First-principles data

crystal & space group & case & theory & remark & result & expt. \\
\hline
Cu$_2$La$_2$O$_5$ & Pbam & biaxial ε$_∥$ = +1.6%, (100) plane & r²SCAN & - & cell volume per atom 13 Å^3/atom & unstrained Cu2La2O5 (Pbam): volume = 12.53 Å³/atom (diffraction) \\
ThSrF$_6$ & Fm$\bar{3}$m & - & r²SCAN & - & wavenumber of the lowest-lying optical phonon at the Brillouin zone centre (negative if imaginary) 25.73 cm^-1; average ε$_∞$ 1.796; long-wavelength refractive index n$_∞$ averaged over polarisation directions 1.340; extraordinary minus ordinary refractive index 0.000 & - \\
Mn2Fe5Ni & P4mm & - & PBEsol+DMFT & - & largest local d moment surviving at long times in the paramagnet 2.845 μ_B; highest instantaneous on-site magnetic moment of the d electrons 3.199 μ_B & - \\
Na2AuH5 & I4mm & - & r²SCAN & - & electron band mass 0.46 m_0 & - \\
GaAlF6 & R-3 & Pm on Ga's site & r2SCAN with HSE06 band edges & further charges may be stable; 4f levels left out & donor level (0/+1) above E$_v$ 2.18 eV; donor level (0/+1) below E$_c$ 6.74 eV; transition level (-2/0) above E$_v$ 8.57 eV & - \\
Sn3Ge & Pmma & (110) surface & r²SCAN & - & surface formation energy 0.7 J/m^2 & - \\
C$_{20}$H$_{32}$CdN$_4$O$_6$S$_2$ & P$\bar{1}$ & (01$\bar{1}$) face, H (out of C$_2$O$_2$NH$_2$) termination above H, 2 H (out of NH$_2$), C$_2$H (out of C$_3$H$_3$), CH$_2$ (out of C$_3$H$_3$), N (out of NH$_2$), 3 H, H, H, C$_2$O$_2$NH (out of C$_2$O$_2$NH$_2$) and C$_2$OH$_2$ & r2SCAN+rVV10 & - & surface relaxation Δz of the outer H atoms (relative to the slab center, outward positive) -0.06 Å & - \\
K2TlSbCl6 & R3 & - & r2SCAN+rVV10 & - & energy spacing of the two uppermost valence bands 1.45 eV & - \\
tetragonal Hf$_3$Si$_2$(100)/rhombohedral CaCN$_2$(01$\bar{1}$2) interface & - & - & r2SCAN+rVV10 with HSE06 band edges & this method failed a lab check: a barrier's change between two metals on one substrate & n-SBH 1.93 eV; p-SBH 2.92 eV & - \\
TlCdZr$_6$ & Fm$\bar{3}$m & - & r²SCAN & - & bulk elastic modulus 99 GPa & - \\
Ti$_6$OS$_2$ & C2/m & - & r²SCAN & - & ε$_2$ at 0.5 eV excluding the intraband (Drude) term 87; ε$_2$ at 0.75 eV excluding the intraband (Drude) term 61; ε$_2$ at 1 eV excluding the intraband (Drude) term 50; ε$_2$ at 1.25 eV excluding the intraband (Drude) term 37; ε$_2$ at 1.5 eV excluding the intraband (Drude) term 29; ε$_2$ at 2 eV excluding the intraband (Drude) term 22 & - \\
Ca2V2O7 & P-1 & (001) surface, ending in O over O and O, from the bulk band edges & r²SCAN & - & surface electron affinity χ 5.3 eV & - \\